DFT results

Zn3Ni2Zr2 [C2/m] was studied in DFT (r2SCAN), where its field gradient Vzz (Zr) equals -1.84 ×10²¹ V/m², its field gradient's asymmetry (Zr) equals 0.55, its quadrupole coupling size (Zr) equals 7.82 MHz, its highest NQR line (Zr) equals 2.23 MHz, its field gradient Vzz (Ni) equals 3.66 ×10²¹ V/m² and its field gradient's asymmetry (Ni) equals 0.13.

Within hybrid DFT (HSE06), Zn3MgO4 [Pm-3m] is found to have a computed band gap of 3.05 eV. Experiment gives Zn3MgO4 (alloy, P63mc) a band gap of 3.83 eV (film, optical absorption).

Within DFT (r2SCAN), Dion–Jacobson layered perovskite Ta2LaCsO7 is found to have a hole mass (in the ab plane) of 2.1 m_e and a hole mass (along c) of 25 m_e.

W2STeSe2 [Cm] was studied in DFT (r2SCAN), where its electron effective mass equals 0.60 m_e.

Within r2SCAN with HSE06 band edges, a K-on-Ba substitution in InBa2SbO6 [Fm-3m] (in the growth that favours it most) (remark: further charges may be stable) is found to have a formation energy with Fermi level in mid gap of 0.93 eV.

A neutral Cu vacancy (site 1 of 2) in YPd6Cu6 [C2/m] (26-atom cell) was studied in DFT (r2SCAN), where its mean outward shift of the defect site's first shell of neighbours equals -0.023 Å and its largest shift of a host atom equals 0.067 Å.

IrNiSrO6 [P312] was studied in r2SCAN+U, where its bulk over shear modulus equals 2.32, its longitudinal sound speed equals 5.36 km/s, its transverse sound speed equals 2.81 km/s, its mean sound speed equals 3.14 km/s, its Debye temperature equals 396 K and its minimum lattice thermal conductivity equals 1.1 W/(m K).

Within DFT (r2SCAN), Nb3Sb2Te5 [I-43m] (at 300 K) is found to have a frequency below which heat is carried in 100 nm grains (50%) of 65 cm-1 and a frequency below which heat is carried in 100 nm grains (90%) of 120 cm-1.

NiCN2 [P63/mmc] (on the lattice of PbCN2) was studied in hybrid DFT (HSE06), where its largest spin moment on one atom equals 1.734 μB.

Al7InN2Sb6 [Pmm2] was studied in PET-OMAD-S (machine-learned potential), where its formation energy equals -0.05 eV/atom.

Within DFT (r2SCAN), MgTi2O5 [Cmc21] (remark: signs depend on the cell's orientation) is found to have an ions' part of the Pockels coefficient (r33) of -8.74 pm/V, an ions' part of the Pockels coefficient (r13) of -6.05 pm/V, an ions' part of the Pockels coefficient (r42) of -0.51 pm/V, an ions' part of the Pockels coefficient (r51) of 0.12 pm/V and an ions' part of the Pockels coefficient (r23) of -0.09 pm/V.

Within r2SCAN+U+rVV10, InMnCdBr5 [C2/c] is found to have a mean spins with what they induce (Mn) of 5 μB.